| crystal | space group | system | experiment | method | result |
|---|---|---|---|---|---|
| rock-salt MgS | Fm-3m | - | electronic permittivity 5.11 (rock-salt), linear thermal expansion coefficient 14.6 10⁻⁶/K (cubic), heat capacity 45.6 J/(mol K) (298.15 K, evaluated compilation), standard entropy 50.36 J/(mol K) (298 K), refractive index 2.272 (halite type, at 589 nm) | DFT (PBEsol) | mean clamped-ion dielectric constant 5.479; mean linear thermal expansivity at 300 K 14.89 10⁻⁶/K; Grüneisen γ(300 K) 1.643; constant-pressure heat capacity at 300 K 45.98 J/(mol K); 298.15 K entropy 50.50 J/(mol K); isotropically averaged refractive index n(λ → ∞) 2.341 |
| RbMgSb | P63/mmc | temperature: 300 | - | PET-MAD, anharmonic (SCPH), at 300 K, on a structure that the potential relaxed and DFT didn't | MLIP-based SCPH volume V at T = 300 K 37.78 Å³ per atom; lattice vibrational entropy at T = 300 K (SCPH, ML force field) 131.1 J/(mol K) |